1. tetragonal Ta2Pd (space group I4/mcm): PET-MAD-S 1.6 (machine-learned potential) lowest optical phonon at the zone centre (negative if imaginary) 61.74 cm⁻¹
2. trigonal InB3AsSb3 (space group P3m1): TASK density of states within about 0.2 eV of the Fermi level 0.224 states/eV per atom
3. rhombohedral ordered PbS0.5Se0.5 (space group R-3m): HSE06 calculated band gap 0.85 eV; vs observed: PbS0.5Se0.5 (alloy, Fm-3m): band gap = 0.33 eV (300 K)
4. trigonal Cs2Tl4O7 (space group P-31m): r2SCAN mean Bader charge (Cs) 0.84 e, mean Bader charge (Tl) 1.52 e, mean Bader charge (O) -1.11 e
5. rhombohedral Tm6UO12 (space group R-3), point defect H_i: r2SCAN with HSE06 band edges (remark: further charges may be stable) emission width at 300 K (hole capture at charge 0) 0.58 eV
6. monoclinic Sr2CaMnO6 (space group Pm): r2SCAN+U nearest neighbours (O–O) 1.46 Å, nearest neighbours (Mn–O) 1.77 Å, nearest neighbours (Ca–O) 2.15 Å, nearest neighbours (Sr–O) 2.55 Å
7. orthorhombic CaAgUSe4 (space group Imma): r2SCAN+rVV10 formation energy -1.29 eV/atom
8. HfNi2Si3 (space group P-4m2): HSE06 lowest optical phonon at the zone centre (negative if imaginary) 114.5 cm⁻¹
9. monoclinic C2H6KO6P (space group P2_1/c): r2SCAN+rVV10 energy above hull 98 meV/atom, cohesive energy 4.49 eV/atom, density 1.99 g/cm³
10. rhombohedral Ni5AuSn6 (space group R-3), -2.25% (0001) biaxial strain: SevenNet-l3i5 (machine-learned potential) energy relative to the unstrained cell 8.872 meV/atom, mean in-plane stress, positive in tension -3.392 GPa
11. monoclinic Tl3Ho2BiTe6 (space group C2/m): r2SCAN+rVV10 electron density of states mass 0.32 m_e, effective density of conduction states at 300 K 4.5e+18 per cm³, distance to the next conduction band 0.39 eV, hole mass 0.29 m_e, hole density of states mass 0.29 m_e, effective density of valence states at 300 K 4e+18 per cm³
12. tetragonal TiV5W2 (space group I4/mmm): r2SCAN density 9.69 g/cm³